Computed values

Formula & Symmetry & measured & Method & Result \\
\hline
Cd3(C4O4)2(OH)2 & C2/m & - & HSE06 & calculated least direct gap 3.33 eV; calculated band gap with spin-orbit coupling 3.33 eV \\
hexagonal LiBa$_{2}$ZrP$_{3}$O$_{12}$ & P6$_{3}$ & - & HSE06 & calculated least direct gap 5.55 eV \\
orthorhombic Cs$_{4}$I$_{3}$Br & Cmmm & - & HSE06 & calculated least direct gap 4.96 eV; calculated band gap with spin-orbit coupling 4.66 eV; calculated least direct gap with spin-orbit coupling 4.66 eV \\
monoclinic SnPb$_{3}$Cl$_{8}$ & C2 & - & r²SCAN+rVV10 & calculated least direct gap 2.97 eV; calculated band gap with spin-orbit coupling 2.40 eV \\
rhombohedral Ba$_{6}$AsP$_{3}$ & R3 & - & HSE06 & calculated least direct gap 1.53 eV; calculated band gap with spin-orbit coupling 1.42 eV \\
CsBeTiTe3 & P21/m & - & HSE06 & calculated least direct gap 0.86 eV \\
monoclinic WP$_{2}$O$_{7}$ & P2$_{1}$ & - & r²SCAN+U & calculated least direct gap 2.13 eV; calculated band gap with spin-orbit coupling 2.07 eV \\
trigonal Sn$_{3}$Ca$_{2}$RaTe$_{3}$O$_{18}$ & P312 & - & HSE06 & calculated least direct gap 4.67 eV \\
orthorhombic AgP$_{4}$N$_{7}$ & Pmn2$_{1}$ & - & HSE06 & calculated least direct gap 4.69 eV; calculated band gap with spin-orbit coupling 4.67 eV \\
monoclinic Pt$_{2}$AgSe$_{4}$ & P2/m & - & r2SCAN & calculated least direct gap 0.66 eV; calculated band gap with spin-orbit coupling 0.22 eV \\
tetragonal TlFr$_{4}$F$_{5}$ & I4 & - & HSE06 & calculated least direct gap 5.82 eV; calculated band gap with spin-orbit coupling 5.49 eV; calculated least direct gap with spin-orbit coupling 5.56 eV \\
monoclinic C$_{11}$H$_{10}$N$_{2}$O & Cc & - & HSE06 & calculated least direct gap 4.68 eV; calculated band gap with spin-orbit coupling 4.58 eV \\
monoclinic RhLaBa$_{2}$O$_{6}$ & C2/m & - & HSE06 & calculated least direct gap 1.30 eV \\
triclinic PtI$_{4}$O$_{12}$ & P$\bar{1}$ & - & HSE06 & calculated least direct gap 3.49 eV; calculated band gap with spin-orbit coupling 3.33 eV; calculated least direct gap with spin-orbit coupling 3.44 eV \\
tetragonal silicon diselenide & P$\bar{4}$m2 & SiSe2 (phase not stated): band gap = 2.4 eV & HSE06 & calculated least direct gap 1.87 eV; calculated band gap with spin-orbit coupling 1.81 eV \\
monoclinic Be$_{2}$RuH$_{6}$ & C2/m & - & HSE06 & calculated least direct gap 3.31 eV; calculated band gap with spin-orbit coupling 3.09 eV \\
orthorhombic Re$_{2}$LaKO$_{6}$ & Pmn2$_{1}$ & - & HSE06 & calculated least direct gap 2.65 eV; density 8.66 g/cm³; energy above competing phases 126 meV/atom \\
LiMnIn2Cl5 & Cmc21 & - & r²SCAN+U+rVV10 & calculated least direct gap 2.17 eV \\
triclinic C$_{7}$H$_{8}$CuIN$_{2}$O$_{2}$ & P$\bar{1}$ & - & HSE06 & calculated least direct gap 2.39 eV; calculated band gap with spin-orbit coupling 2.27 eV; calculated least direct gap with spin-orbit coupling 2.29 eV \\
Sr3FeSb2O9 & C2/m & - & HSE06 & calculated least direct gap 0.39 eV \\
RbCl3 & Pnma & - & HSE06 & calculated least direct gap 4.04 eV; calculated band gap with spin-orbit coupling 3.95 eV \\
monoclinic PdSb$_{2}$S$_{4}$ & P2$_{1}$/c & - & HSE06 & calculated least direct gap 1.64 eV; calculated band gap with spin-orbit coupling 1.40 eV; calculated least direct gap with spin-orbit coupling 1.63 eV \\
orthorhombic BeLi$_{2}$O$_{2}$ & Pmma & - & r2SCAN & calculated least direct gap 6.10 eV \\
Ca4BiSbS & I4mm & - & HSE06 & calculated least direct gap 1.51 eV; calculated band gap with spin-orbit coupling 1.03 eV; calculated least direct gap with spin-orbit coupling 1.18 eV \\
trigonal YSrNaCl$_{6}$ & P$\bar{3}$1c & - & r²SCAN+rVV10 & calculated least direct gap 5.46 eV \\
Fr3LaBi2O6 & P-3m1 & - & HSE06 & calculated least direct gap 4.03 eV; calculated band gap with spin-orbit coupling 3.78 eV; calculated least direct gap with spin-orbit coupling 3.82 eV \\
tetragonal Sr$_{5}$Te$_{4}$S & I4/mmm & - & HSE06 & calculated least direct gap 2.48 eV; calculated band gap with spin-orbit coupling 2.14 eV; calculated least direct gap with spin-orbit coupling 2.18 eV \\
half-Heusler IrTiSb & - & smallest direct gap = 2.4 eV (powder, diffuse reflectance), optical gap = 2.4 eV (diffuse reflectance) & HSE06 & calculated least direct gap 2.54 eV; calculated band gap with spin-orbit coupling 1.59 eV; calculated least direct gap with spin-orbit coupling 2.44 eV \\
monoclinic thorium orthosilicate & P2$_{1}$/c & - & HSE06 & calculated least direct gap 7.03 eV; calculated band gap with spin-orbit coupling 6.93 eV; calculated least direct gap with spin-orbit coupling 7.03 eV \\
Tl5BiSe4 & C2/m & - & HSE06 & calculated least direct gap 0.96 eV; calculated band gap with spin-orbit coupling 0.43 eV; calculated least direct gap with spin-orbit coupling 0.68 eV \\
cubic calcium titanium oxide & Pm$\bar{3}$m & CaTiO3 (orthorhombic perovskite, Pnma): smallest direct gap = 3.5 eV (Gamma-Gamma, approximate) & GW (G0W0@r²SCAN) & calculated least direct gap 4.25 eV; quasiparticle weight at valence top 0.74; quasiparticle weight at conduction bottom 0.76 \\
Mg2GeI6 & P-31m & - & HSE06 & calculated least direct gap 3.57 eV; calculated band gap with spin-orbit coupling 3.31 eV; calculated least direct gap with spin-orbit coupling 3.46 eV \\